Benchmark for Ruddlesden-Popper Sr2TiO4 (I4/mmm)

### Density
| source | value | notes |
|---|---|---|
| HSE06 hybrid DFT | 5.05 g/cm³ | calculated |
| r2SCAN+rVV10 | 5.06 g/cm³ | calculated |
| DFT (PBE) | 4.883 g/cm³ | calculated |
| r2SCAN meta-GGA | 5.01 g/cm³ | calculated |
| r2SCAN+U | 5 g/cm³ | calculated |
| DFT-LDA | 5.217 g/cm³ | calculated |
| r2SCAN+U+rVV10 | 5.05 g/cm³ | calculated |
| PBE0 | 5.05 g/cm³ | calculated |
| DFT (PBEsol) | 5.069 g/cm³ | calculated |
| r2SCAN0 | 5.1 g/cm³ | calculated |
| r2SCANh | 5.05 g/cm³ | calculated |
| vdW-DF3-opt2 | 5.03 g/cm³ | calculated |
| expt. | 4.7 g/cm³ | - |

### Highest zone-center phonon (calculated without LO-TO splitting)
| source | value | notes |
|---|---|---|
| rVV10 | 537 cm⁻¹ | calculated |
| DFT-LDA | 575 cm⁻¹ | calculated |
| vdW-DF-cx | 556 cm⁻¹ | calculated |
| r2SCAN+rVV10 | 570 cm⁻¹ | calculated |
| DFT (PBE) | 536.9 cm⁻¹ | calculated |
| vdW-DF2 | 520 cm⁻¹ | calculated |
| rigid-ion Morse (force field) | 690.9 cm⁻¹ | calculated |
| PBE0 | 577 cm⁻¹ | calculated |
| r2SCAN meta-GGA | 564 cm⁻¹ | calculated |
| rev-vdW-DF2 | 550 cm⁻¹ | calculated |
| PET-OMat, harmonic, on a structure that the potential relaxed and DFT didn't | 536 cm⁻¹ | calculated |
| DFT (PBEsol) | 556.8 cm⁻¹ | calculated |
| HSE06 hybrid DFT | 575 cm⁻¹ | calculated |
| AM05 | 553 cm⁻¹ | calculated |
| expt. | 578 cm⁻¹ | powder, Raman |

### Lattice constant c
| source | value | notes |
|---|---|---|
| LAK | 12.72 Å | calculated |
| BLYP | 12.78 Å | calculated |
| HSE06 hybrid DFT | 12.55 Å | calculated |
| revPBE+D3 | 12.58 Å | calculated |
| DFT (PBEsol) | 12.52 Å | calculated |
| SCAN | 12.57 Å | calculated |
| r2SCAN0 | 12.52 Å | calculated |
| r2SCAN meta-GGA | 12.59 Å | calculated |
| revTPSS | 12.6 Å | calculated |
| DFT (PBE) | 12.66 Å | calculated |
| DFT-LDA | 12.37 Å | calculated |
| vdW-DF3-opt2 | 12.57 Å | calculated |
| PBE0 | 12.54 Å | calculated |
| vdW-DF-cx | 12.54 Å | calculated |
| expt. | 12.6 Å | K2NiF4 type, X-ray diffraction |
| expt. | 12.609 Å | tetragonal Ruddlesden-Popper n=1, ceramic, powder XRD |

### Lattice constant a
| source | value | notes |
|---|---|---|
| SCAN | 3.876 Å | calculated |
| vdW-DF-cx | 3.877 Å | calculated |
| PBE0 | 3.881 Å | calculated |
| DFT (PBE) | 3.921 Å | calculated |
| HSE06 hybrid DFT | 3.882 Å | calculated |
| DFT-LDA | 3.831 Å | calculated |
| BLYP | 3.956 Å | calculated |
| BEEF-vdW | 3.931 Å | calculated |
| revPBE+D3 | 3.89 Å | calculated |
| DFT (PBEsol) | 3.876 Å | calculated |
| RPBE | 3.961 Å | calculated |
| r2SCAN+D3 | 3.875 Å | calculated |
| MS2 | 3.885 Å | calculated |
| r2SCAN meta-GGA | 3.892 Å | calculated |
| expt. | 3.884 Å | diffraction |

### Electronic dielectric constant
| source | value | notes |
|---|---|---|
| r2SCAN0 | 3.99 | calculated |
| revPBE | 4.94 | calculated |
| PBE0 | 4.18 | calculated |
| r2SCAN meta-GGA | 4.55 | calculated |
| HSE06 hybrid DFT | 4.21 | calculated |
| DFT (PBEsol) | 5.052 | calculated |
| r2SCAN shifted to the HSE06 gap | 4.21 | calculated |
| HSE06 with independent particles, by independent particles on HSE06's bands | 4.02 | calculated |
| DFT (PBE) | 4.97 | calculated |
| SG4 | 5.054 | calculated |
| r2SCAN, on the r2SCAN+rVV10 structure | 4.55 | calculated |
| DFT-LDA | 5.04 | calculated |
| HSE06, on the structure from r2SCAN | 4.21 | calculated |
| revPBE+D3 | 4.95 | calculated |
| expt. | 4.5 | powder, infrared reflectivity fit |

### Heat capacity at 300 K
| source | value | notes |
|---|---|---|
| r2SCAN, quasi-harmonic to first order, at constant pressure, with the electrons' part, if any | 146.3 J/(K mol Sr2TiO4) | calculated |
| r2SCAN meta-GGA | 146.3 J/(K mol Sr2TiO4) | calculated |
| expt. | 143.6 J/(mol K) | heat capacity, 298.16 K |
| expt. | 34.34 cal/(mol K) | heat capacity, 298 K |

### Formation energy
| source | value | notes |
|---|---|---|
| revPBE+D3 | -3.07 eV/atom | calculated |
| MACE-MPA-0 (a learned potential that was trained on PBE), at its own relaxed structure and not DFT's | -2.988 eV/atom | calculated |
| PBE0 | -3.185 eV/atom | calculated |
| DFT (PBEsol) | -3.184 eV/atom | calculated |
| r2SCAN meta-GGA | -3.346 eV/atom | calculated |
| DFT (PBE) | -3.046 eV/atom | calculated |
| HSE06 hybrid DFT | -3.158 eV/atom | calculated |
| r2SCAN+U | -3.37 eV/atom | calculated |
| RPBE | -2.857 eV/atom | calculated |
| vdW-DF-cx | -3.242 eV/atom | calculated |
| MACE-MPA-0 (machine-learned potential) | -3.191 eV/atom | calculated |
| DFT-LDA | -3.439 eV/atom | calculated |
| MS2 | -3.163 eV/atom | calculated |
| r2SCAN+D4 | -3.394 eV/atom | calculated |
| expt. | -2287.4 kJ/mol, or -3.3868 eV/atom | formation enthalpy, 298 K |
| expt. | -2309.2 kJ/mol, or -3.419 eV/atom | formation enthalpy, 298 K |
| expt. | -2288 kJ/mol, or -3.387 eV/atom | formation enthalpy, 298 K, Kubaschewski's thermochemical tables |

### Static dielectric constant
| source | value | notes |
|---|---|---|
| DFT (PBEsol) | 59.3 | calculated |
| PBE0 | 66.5 | calculated |
| PBE+D3 | 69.3 | calculated |
| r2SCAN0 | 47.1 | calculated |
| r2SCAN+rVV10 | 49.5 | calculated |
| HSE06 hybrid DFT | 64.6 | calculated |
| r2SCAN+D3 | 51 | calculated |
| r2SCANh | 55.4 | calculated |
| DFT (PBE) | 105.5 | calculated |
| r2SCAN meta-GGA | 59.7 | calculated |
| r2SCAN+D4 | 55.2 | calculated |
| HSEsol | 48 | calculated |
| DFT-LDA | 52.1 | calculated |
| revPBE+D3 | 68.2 | calculated |
| expt. | 37.4 | Ruddlesden-Popper n=1, ceramic, 300 K, dielectric measurement |
| expt. | 42 | polycrystal, microwave dielectric measurement |
| expt. | 39.41 | tetragonal Ruddlesden-Popper n=1, ceramic, Hakki-Coleman dielectric resonator |
| expt. | 37 | ceramic, microwave frequency |

### Thermal expansion at 300 K
| source | value | notes |
|---|---|---|
| r2SCAN, quasi-harmonic to first order | 11 10⁻⁶/K | calculated |
| r2SCAN meta-GGA | 11.1 10⁻⁶/K | calculated |
| expt. | 12.25 10⁻⁶/K | K2NiF4 type, along a, 298 to 1273 K |

### Volume
| source | value | notes |
|---|---|---|
| AFQMC on the volume (with the RPA's size correction) | 13.54 Å³/atom | calculated |
| r2SCAN+D3 | 13.45 Å³/atom | calculated |
| SCAN | 13.49 Å³/atom | calculated |
| PET-OMat (a learned potential that was trained on PBE), at its own relaxed structure and not DFT's | 13.95 Å³/atom | calculated |
| HSE06 hybrid DFT | 13.5 Å³/atom | calculated |
| DFT-LDA | 12.96 Å³/atom | calculated |
| PW91 | 13.93 Å³/atom | calculated |
| SOGGA11 | 14.32 Å³/atom | calculated |
| rigid-ion Morse (force field) | 13.84 Å³/atom | calculated |
| DFT (PBE) | 13.95 Å³/atom | calculated |
| DFT (PBEsol) | 13.44 Å³/atom | calculated |
| PET-OMat-S (machine-learned potential) | 13.95 Å³/atom | calculated |
| LAK | 13.97 Å³/atom | calculated |
| SevenNet-l3i5 (machine-learned potential) | 13.97 Å³/atom | calculated |
| expt. | 13.58 Å³/atom | diffraction |